## YTi2Al20 [Fd-3m]
r²SCAN results
unscreened Drude plasma frequency ħω_p: 3.02 eV
lowest plasmon frequency: 15.98 eV
−ε′/ε″ (633 nm): 0.59
fraction of incident sunlight absorbed by an opaque specimen: 26 %
T_vis of a 10 nm film: 14 %
average imaginary part of the interband relative permittivity (800–2500 nm): 97

## AuZn8Ga2 [C2/m]
r²SCAN results
unscreened Drude plasma frequency ħω_p: 6.20 eV
minimum principal-axis bare plasma energy ħω_p,min: 4.82 eV
lowest plasmon frequency: 12.11 eV
−ε′/ε″ (633 nm): 0.76
fraction of incident sunlight absorbed by an opaque specimen: 21 %
T_vis of a 10 nm film: 11 %

## La2Al3Ge [P-6m2, no. 187]
r²SCAN results
unscreened Drude plasma frequency ħω_p: 3.65 eV
minimum principal-axis bare plasma energy ħω_p,min: 3.15 eV
lowest plasmon frequency: 12.86 eV
fraction of incident sunlight absorbed by an opaque specimen: 48 %
T_vis of a 10 nm film: 23 %
spectral extent of optical hyperbolicity: 0.00 eV

## Ca6PdIn5 [Immm]
r²SCAN results
unscreened Drude plasma frequency ħω_p: 5.10 eV
lowest plasmon frequency: 10.70 eV
−ε′/ε″ (633 nm): 0.70
fraction of incident sunlight absorbed by an opaque specimen: 33 %
T_vis of a 10 nm film: 40 %
spectral extent of optical hyperbolicity: 0.00 eV

## Ca2Pt4Zn3In [P-4m2, no. 115]
r²SCAN results
unscreened Drude plasma frequency ħω_p: 4.59 eV
minimum principal-axis bare plasma energy ħω_p,min: 4.27 eV
lowest plasmon frequency: 9.89 eV
−ε′/ε″ (633 nm): 0.65
fraction of incident sunlight absorbed by an opaque specimen: 34 %
T_vis of a 10 nm film: 29 %

## Hf6P2S [C2/m]
r²SCAN results
unscreened Drude plasma frequency ħω_p: 3.10 eV
minimum principal-axis bare plasma energy ħω_p,min: 2.83 eV
lowest plasmon frequency: 19.57 eV
fraction of incident sunlight absorbed by an opaque specimen: 45 %
T_vis of a 10 nm film: 25 %
spectral extent of optical hyperbolicity: 0.00 eV

## Ni3Sb2 [Ibam, no. 72]
r²SCAN results
unscreened Drude plasma frequency ħω_p: 3.93 eV
minimum principal-axis bare plasma energy ħω_p,min: 3.63 eV
lowest plasmon frequency: 17.56 eV
−ε′/ε″ (633 nm): 0.20
fraction of incident sunlight absorbed by an opaque specimen: 38 %
T_vis of a 10 nm film: 22 %

## Ca2Pt3AgZn4 [P-4m2, no. 115]
r²SCAN results
unscreened Drude plasma frequency ħω_p: 4.62 eV
lowest plasmon frequency: 10.31 eV
−ε′/ε″ (633 nm): 0.55
fraction of incident sunlight absorbed by an opaque specimen: 32 %
T_vis of a 10 nm film: 30 %
spectral extent of optical hyperbolicity: 0.00 eV

## ZrB12 [Fm-3m, no. 225]
r²SCAN results
unscreened Drude plasma frequency ħω_p: 6.63 eV
lowest plasmon frequency: 1.97 eV
transparency window width above the plasmon energy: 0.00 eV
−ε′/ε″ (633 nm): 0.09
fraction of incident sunlight absorbed by an opaque specimen: 42 %
T_vis of a 10 nm film: 61 %
lab value: plasma energy 5.5 eV (at 25 K, by infrared reflectivity and ellipsometry, on a single crystal)

## ScMgIr2Ga2 [P-3m1, no. 164]
r²SCAN results
unscreened Drude plasma frequency ħω_p: 4.48 eV
minimum principal-axis bare plasma energy ħω_p,min: 3.39 eV
lowest plasmon frequency: 18.19 eV
−ε′/ε″ (633 nm): 0.17
fraction of incident sunlight absorbed by an opaque specimen: 42 %
T_vis of a 10 nm film: 24 %

## Ca5Mg4 [I4/mmm]
r²SCAN results
unscreened Drude plasma frequency ħω_p: 3.40 eV
minimum principal-axis bare plasma energy ħω_p,min: 3.25 eV
lowest plasmon frequency: 9.51 eV
−ε′/ε″ (633 nm): 1.4
fraction of incident sunlight absorbed by an opaque specimen: 26 %
T_vis of a 10 nm film: 45 %

## TaMoGaC [P-3m1, no. 164]
r²SCAN results
unscreened Drude plasma frequency ħω_p: 4.52 eV
minimum principal-axis bare plasma energy ħω_p,min: 1.84 eV
lowest plasmon frequency: 21.22 eV
fraction of incident sunlight absorbed by an opaque specimen: 44 %
T_vis of a 10 nm film: 30 %
spectral extent of optical hyperbolicity: 0.00 eV

## Y2Cu2In [P4/mbm, no. 127]
r²SCAN results
unscreened Drude plasma frequency ħω_p: 4.01 eV
minimum principal-axis bare plasma energy ħω_p,min: 3.35 eV
lowest plasmon frequency: 13.09 eV
−ε′/ε″ (633 nm): 0.23
fraction of incident sunlight absorbed by an opaque specimen: 41 %
T_vis of a 10 nm film: 34 %

## V2CuZn [Pmma, no. 51]
r²SCAN results
unscreened Drude plasma frequency ħω_p: 5.21 eV
minimum principal-axis bare plasma energy ħω_p,min: 4.23 eV
lowest plasmon frequency: 15.27 eV
−ε′/ε″ (633 nm): 0.03
fraction of incident sunlight absorbed by an opaque specimen: 37 %
T_vis of a 10 nm film: 21 %

## Y8As3PSe3 [R-3m]
r2SCAN+rVV10 results
unscreened Drude plasma frequency ħω_p: 2.93 eV
minimum principal-axis bare plasma energy ħω_p,min: 2.88 eV
lowest plasmon frequency: 16.47 eV
fraction of incident sunlight absorbed by an opaque specimen: 58 %
T_vis of a 10 nm film: 68 %
spectral extent of optical hyperbolicity: 0.00 eV

## LaRh4O8 [R-3m, no. 166]
r²SCAN results
unscreened Drude plasma frequency ħω_p: 0.59 eV
minimum principal-axis bare plasma energy ħω_p,min: 0.07 eV
lowest plasmon frequency: 9.73 eV
fraction of incident sunlight absorbed by an opaque specimen: 79 %
T_vis of a 10 nm film: 79 %
spectral extent of optical hyperbolicity: 0.09 eV

## MnRhGe [P-62m, no. 189]
r²SCAN results
unscreened Drude plasma frequency ħω_p: 3.67 eV
minimum principal-axis bare plasma energy ħω_p,min: 2.60 eV
lowest plasmon frequency: 18.98 eV
fraction of incident sunlight absorbed by an opaque specimen: 46 %
T_vis of a 10 nm film: 25 %
spectral extent of optical hyperbolicity: 0.13 eV

## YMgPdAu [F-43m]
r²SCAN results
unscreened Drude plasma frequency ħω_p: 6.48 eV
lowest plasmon frequency: 11.51 eV
−ε′/ε″ (633 nm): 2.5
fraction of incident sunlight absorbed by an opaque specimen: 25 %
T_vis of a 10 nm film: 61 %
average imaginary part of the interband relative permittivity (800–2500 nm): 27

## Zr2Pt2Zn3 [C2/m, no. 12]
r²SCAN results
unscreened Drude plasma frequency ħω_p: 4.32 eV
minimum principal-axis bare plasma energy ħω_p,min: 3.70 eV
lowest plasmon frequency: 13.96 eV
−ε′/ε″ (633 nm): 0.16
fraction of incident sunlight absorbed by an opaque specimen: 43 %
T_vis of a 10 nm film: 27 %

## NiAsTe [P2_1/c, no. 14]
r²SCAN results
unscreened Drude plasma frequency ħω_p: 4.18 eV
minimum principal-axis bare plasma energy ħω_p,min: 3.39 eV
lowest plasmon frequency: 6.20 eV
fraction of incident sunlight absorbed by an opaque specimen: 42 %
T_vis of a 10 nm film: 18 %
spectral extent of optical hyperbolicity: 0.00 eV

## YMoRu [Imma, no. 74]
r²SCAN results
unscreened Drude plasma frequency ħω_p: 4.87 eV
minimum principal-axis bare plasma energy ħω_p,min: 4.29 eV
lowest plasmon frequency: 10.96 eV
−ε′/ε″ (633 nm): 0.20
fraction of incident sunlight absorbed by an opaque specimen: 34 %
T_vis of a 10 nm film: 13 %

## Sr3PtAg [Cmmm, no. 65]
r²SCAN results
unscreened Drude plasma frequency ħω_p: 1.92 eV
minimum principal-axis bare plasma energy ħω_p,min: 1.68 eV
lowest plasmon frequency: 5.98 eV
−ε′/ε″ (633 nm): 0.62
fraction of incident sunlight absorbed by an opaque specimen: 45 %
T_vis of a 10 nm film: 51 %

## Tb2RuGe2 [C2/m, no. 12]
r²SCAN results
unscreened Drude plasma frequency ħω_p: 2.02 eV
minimum principal-axis bare plasma energy ħω_p,min: 1.72 eV
lowest plasmon frequency: 16.38 eV
fraction of incident sunlight absorbed by an opaque specimen: 52 %
T_vis of a 10 nm film: 31 %
spectral extent of optical hyperbolicity: 0.00 eV

## LaIrAl11 [C2/m, no. 12]
r²SCAN results
unscreened Drude plasma frequency ħω_p: 5.39 eV
minimum principal-axis bare plasma energy ħω_p,min: 4.36 eV
lowest plasmon frequency: 15.51 eV
−ε′/ε″ (633 nm): 0.70
fraction of incident sunlight absorbed by an opaque specimen: 25 %
T_vis of a 10 nm film: 14 %

## V4ZnInC2 [P-6m2, no. 187]
r²SCAN results
unscreened Drude plasma frequency ħω_p: 2.75 eV
minimum principal-axis bare plasma energy ħω_p,min: 2.43 eV
lowest plasmon frequency: 13.23 eV
fraction of incident sunlight absorbed by an opaque specimen: 45 %
T_vis of a 10 nm film: 20 %
spectral extent of optical hyperbolicity: 0.00 eV

## La4RhPSe2 [P2/m, no. 10]
r2SCAN+rVV10 results
unscreened Drude plasma frequency ħω_p: 2.23 eV
minimum principal-axis bare plasma energy ħω_p,min: 1.43 eV
lowest plasmon frequency: 11.69 eV
fraction of incident sunlight absorbed by an opaque specimen: 65 %
T_vis of a 10 nm film: 44 %
spectral extent of optical hyperbolicity: 0.00 eV

## Sr3Pt4Si2 [C2/m]
r²SCAN results
unscreened Drude plasma frequency ħω_p: 3.21 eV
minimum principal-axis bare plasma energy ħω_p,min: 1.19 eV
lowest plasmon frequency: 13.32 eV
−ε′/ε″ (633 nm): 0.02
fraction of incident sunlight absorbed by an opaque specimen: 47 %
T_vis of a 10 nm film: 40 %

## Mg5Rh6Ga [Immm, no. 71]
r²SCAN results
unscreened Drude plasma frequency ħω_p: 6.02 eV
minimum principal-axis bare plasma energy ħω_p,min: 5.86 eV
lowest plasmon frequency: 15.78 eV
−ε′/ε″ (633 nm): 0.34
fraction of incident sunlight absorbed by an opaque specimen: 34 %
T_vis of a 10 nm film: 35 %

## ordered RuGe0.5Si0.5 [P4/mmm, no. 123]
r²SCAN results
unscreened Drude plasma frequency ħω_p: 5.91 eV
minimum principal-axis bare plasma energy ħω_p,min: 5.28 eV
lowest plasmon frequency: 23.28 eV
fraction of incident sunlight absorbed by an opaque specimen: 45 %
T_vis of a 10 nm film: 29 %
spectral extent of optical hyperbolicity: 0.00 eV

## Ca4Cu3Ga [Pmm2]
r²SCAN results
unscreened Drude plasma frequency ħω_p: 3.86 eV
minimum principal-axis bare plasma energy ħω_p,min: 2.87 eV
lowest plasmon frequency: 10.59 eV
−ε′/ε″ (633 nm): 1.0
fraction of incident sunlight absorbed by an opaque specimen: 31 %
T_vis of a 10 nm film: 44 %

## HfZnAl [P-6m2, no. 187]
r²SCAN results
unscreened Drude plasma frequency ħω_p: 4.29 eV
minimum principal-axis bare plasma energy ħω_p,min: 3.20 eV
lowest plasmon frequency: 16.38 eV
fraction of incident sunlight absorbed by an opaque specimen: 48 %
T_vis of a 10 nm film: 26 %
spectral extent of optical hyperbolicity: 0.00 eV

## Zr10GaSb6 [P-31m, no. 162]
r²SCAN results
unscreened Drude plasma frequency ħω_p: 2.47 eV
minimum principal-axis bare plasma energy ħω_p,min: 1.86 eV
lowest plasmon frequency: 17.29 eV
fraction of incident sunlight absorbed by an opaque specimen: 46 %
T_vis of a 10 nm film: 28 %
spectral extent of optical hyperbolicity: 0.00 eV